First-principles data

Crystal; Symmetry; System; experiment; Functional; Result
WC-type TeZr; -; element: Te; -; r2SCAN+rVV10, harmonic; "ratio of the lowest phonon gap's upper edge to its lower (1 if there is no gap) by r2SCAN 1; zero-point energy by r2SCAN 28.8 meV per atom; vibrational entropy at 298 K by r2SCAN 68.4 J/(mol K); mean frequency of Te's vibrations by r2SCAN 141 cm⁻¹; mean force constant of Te by r2SCAN 165 N/m; root-mean-square displacement of Te along one axis at 0 K by r2SCAN 0.0326 Å"
CrMn2NaO6; P63/mcm; -; -; harmonic phonons (r2SCAN+rVV10, with PBE+U's Born charges); "ratio of the lowest phonon gap's upper edge to its lower (1 if there is no gap) by r2SCAN 1.14; zero-point energy by r2SCAN 75.5 meV per atom; vibrational entropy at 298 K by r2SCAN 164 J/(mol K); harmonic heat capacity at 298 K by r2SCAN 178 J/(mol K)"
BaHg2Pb2; I4/mmm; element: Ba; -; r2SCAN, harmonic; "ratio of the lowest phonon gap's upper edge to its lower (1 if there is no gap) by r2SCAN 1.31; zero-point energy by r2SCAN 11.2 meV per atom; vibrational entropy at 298 K by r2SCAN 294.0 J/(mol K); mean frequency of Ba's vibrations by r2SCAN 56 cm⁻¹; mean force constant of Ba by r2SCAN 27 N/m; root-mean-square displacement of Ba along one axis at 0 K by r2SCAN 0.0485 Å"
KP2PtRb; Cmcm; element: Rb; -; r2SCAN+rVV10, harmonic; "ratio of the lowest phonon gap's upper edge to its lower (1 if there is no gap) by r2SCAN 1.11; zero-point energy by r2SCAN 29.2 meV per atom; vibrational entropy at 298 K by r2SCAN 198.5 J/(mol K); mean frequency of Rb's vibrations by r2SCAN 67 cm⁻¹; mean force constant of Rb by r2SCAN 25 N/m; root-mean-square displacement of Rb along one axis at 0 K by r2SCAN 0.0573 Å"
BaK2Na2Sb2; R-3m; element: Ba; -; r2SCAN+rVV10, harmonic; "ratio of the lowest phonon gap's upper edge to its lower (1 if there is no gap) by r2SCAN 1.3; zero-point energy by r2SCAN 18.9 meV per atom; vibrational entropy at 298 K by r2SCAN 323.4 J/(mol K); mean frequency of Ba's vibrations by r2SCAN 65 cm⁻¹; mean force constant of Ba by r2SCAN 44 N/m; root-mean-square displacement of Ba along one axis at 0 K by r2SCAN 0.0507 Å"
BaK3SbTe; P-6m2; element: Ba; -; r2SCAN, harmonic; "ratio of the lowest phonon gap's upper edge to its lower (1 if there is no gap) by r2SCAN 1.05; zero-point energy by r2SCAN 15.5 meV per atom; vibrational entropy at 298 K by r2SCAN 303.0 J/(mol K); mean frequency of Ba's vibrations by r2SCAN 73 cm⁻¹; mean force constant of Ba by r2SCAN 55 N/m"
CaCl5RbSr; Ima2; -; -; r2SCAN+rVV10, harmonic; "ratio of the lowest phonon gap's upper edge to its lower (1 if there is no gap) by r2SCAN 1; zero-point energy by r2SCAN 25.9 meV per atom; vibrational entropy at 298 K by r2SCAN 305.6 J/(mol K)"
ZrAs2; P4/nmm; -; -; r2SCAN, harmonic; "ratio of the lowest phonon gap's upper edge to its lower (1 if there is no gap) by r2SCAN 1; zero-point energy by r2SCAN 30.2 meV per atom; vibrational entropy at 298 K by r2SCAN 98.4 J/(mol K)"
AgNaSe4Y2; P2/m; element: Ag; -; r2SCAN+rVV10, harmonic; "ratio of the lowest phonon gap's upper edge to its lower (1 if there is no gap) by r2SCAN 1; zero-point energy by r2SCAN 23.5 meV per atom; vibrational entropy at 298 K by r2SCAN 328.8 J/(mol K); harmonic heat capacity at 298 K by r2SCAN 192.8 J/(mol K); mean frequency of Ag's vibrations by r2SCAN 40 cm⁻¹; root-mean-square displacement of Ag along one axis at 298 K by r2SCAN 0.233 Å"
Heusler Co2GaTi; -; -; -; r2SCAN, harmonic; "ratio of the lowest phonon gap's upper edge to its lower (1 if there is no gap) by r2SCAN 1.03; zero-point energy by r2SCAN 40.5 meV per atom; vibrational entropy at 298 K by r2SCAN 103.6 J/(mol K)"
IO2PbSb; Cmcm; element: Sb; -; r2SCAN+rVV10, harmonic; "ratio of the lowest phonon gap's upper edge to its lower (1 if there is no gap) by r2SCAN 1.04; zero-point energy by r2SCAN 37.9 meV per atom; vibrational entropy at 298 K by r2SCAN 176.0 J/(mol K); mean frequency of Sb's vibrations by r2SCAN 155 cm⁻¹; mean force constant of Sb by r2SCAN 236 N/m; root-mean-square displacement of Sb along one axis at 0 K by r2SCAN 0.036 Å"
AsHgNa; Pbcm; element: Na; -; r2SCAN+rVV10, harmonic; "ratio of the lowest phonon gap's upper edge to its lower (1 if there is no gap) by r2SCAN 1.16; zero-point energy by r2SCAN 20.4 meV per atom; vibrational entropy at 298 K by r2SCAN 142.2 J/(mol K); mean frequency of Na's vibrations by r2SCAN 125 cm⁻¹; mean force constant of Na by r2SCAN 25 N/m"
TlCu3S2; P-3m1; element: Tl; TlCu3S2 (C2/m): standard entropy = 251.8 J/(mol K) (298 K, EMF); r2SCAN, harmonic; "ratio of the lowest phonon gap's upper edge to its lower (1 if there is no gap) by r2SCAN 1.42; zero-point energy by r2SCAN 29.9 meV per atom; vibrational entropy at 298 K by r2SCAN 248.4 J/(mol K); mean frequency of Tl's vibrations by r2SCAN 35 cm⁻¹; mean force constant of Tl by r2SCAN 16 N/m; root-mean-square displacement of Tl along one axis at 0 K by r2SCAN 0.051 Å"
AcLiO4Zr; P4/nmm; -; -; r2SCAN, harmonic; "ratio of the lowest phonon gap's upper edge to its lower (1 if there is no gap) by r2SCAN 1.05; zero-point energy by r2SCAN 58.4 meV per atom; vibrational entropy at 298 K by r2SCAN 156.1 J/(mol K); harmonic heat capacity at 298 K by r2SCAN 140.7 J/(mol K)"
GeMgZr; Pnma; element: Ge; -; r2SCAN, harmonic; "ratio of the lowest phonon gap's upper edge to its lower (1 if there is no gap) by r2SCAN 1.15; zero-point energy by r2SCAN 35.9 meV per atom; vibrational entropy at 298 K by r2SCAN 88.8 J/(mol K); mean frequency of Ge's vibrations by r2SCAN 165 cm⁻¹; mean force constant of Ge by r2SCAN 131 N/m; root-mean-square displacement of Ge along one axis at 0 K by r2SCAN 0.04 Å"
LiNi4Sn5; P-6m2; -; -; r2SCAN, harmonic; "ratio of the lowest phonon gap's upper edge to its lower (1 if there is no gap) by r2SCAN 1.1; zero-point energy by r2SCAN 31.1 meV per atom; vibrational entropy at 298 K by r2SCAN 341 J/(mol K)"
B2 FeSi; -; -; FeSi (P213): standard entropy = 44.7 J/(mol K) (298 K); r2SCAN, harmonic; "ratio of the lowest phonon gap's upper edge to its lower (1 if there is no gap) by r2SCAN 1; zero-point energy by r2SCAN 58.2 meV per atom; vibrational entropy at 298 K by r2SCAN 36.2 J/(mol K)"
ReTe2; P21/c; element: Te; -; r2SCAN+rVV10, harmonic; "ratio of the lowest phonon gap's upper edge to its lower (1 if there is no gap) by r2SCAN 1; zero-point energy by r2SCAN 29.5 meV per atom; vibrational entropy at 298 K by r2SCAN 101.1 J/(mol K); mean frequency of Te's vibrations by r2SCAN 160 cm⁻¹; mean force constant of Te by r2SCAN 209 N/m; root-mean-square displacement of Te along one axis at 0 K by r2SCAN 0.0307 Å"
NbO; Pm-3m; -; standard entropy = 48.1 J/(mol K) (298 K); r2SCAN, harmonic; "ratio of the lowest phonon gap's upper edge to its lower (1 if there is no gap) by r2SCAN 1.25; zero-point energy by r2SCAN 60.1 meV per atom; vibrational entropy at 298 K by r2SCAN 40.4 J/(mol K)"
LaNaSe2; R-3m; element: Na; -; r2SCAN, harmonic; "ratio of the lowest phonon gap's upper edge to its lower (1 if there is no gap) by r2SCAN 1; zero-point energy by r2SCAN 22.2 meV per atom; vibrational entropy at 298 K by r2SCAN 162.8 J/(mol K); mean frequency of Na's vibrations by r2SCAN 127 cm⁻¹; mean force constant of Na by r2SCAN 23 N/m; root-mean-square displacement of Na along one axis at 0 K by r2SCAN 0.078 Å"
CaZrF6; P21/m; -; -; r2SCAN+rVV10, harmonic; "ratio of the lowest phonon gap's upper edge to its lower (1 if there is no gap) by r2SCAN 1; zero-point energy by r2SCAN 54.8 meV per atom; vibrational entropy at 298 K by r2SCAN 171.2 J/(mol K); harmonic heat capacity at 298 K by r2SCAN 165.6 J/(mol K)"
VSi2; I4/mmm; -; "VSi2 (P6222): heat capacity = 63.45 J/(mol K) (298.15 K); VSi2 (hexagonal, P6222): standard entropy = 59 J/(mol K) (298 K)"; r2SCAN, harmonic; "ratio of the lowest phonon gap's upper edge to its lower (1 if there is no gap) by r2SCAN 1; zero-point energy by r2SCAN 55.6 meV per atom; vibrational entropy at 298 K by r2SCAN 56.4 J/(mol K); harmonic heat capacity at 298 K by r2SCAN 62.7 J/(mol K)"
KP2Rh2; I4/mmm; -; -; r2SCAN, harmonic; "ratio of the lowest phonon gap's upper edge to its lower (1 if there is no gap) by r2SCAN 1.32; zero-point energy by r2SCAN 39.9 meV per atom; vibrational entropy at 298 K by r2SCAN 146.0 J/(mol K)"
BaCa2As2; P-3m1; -; -; r2SCAN+rVV10, harmonic; "ratio of the lowest phonon gap's upper edge to its lower (1 if there is no gap) by r2SCAN 1; zero-point energy by r2SCAN 25.4 meV per atom; vibrational entropy at 298 K by r2SCAN 192.5 J/(mol K)"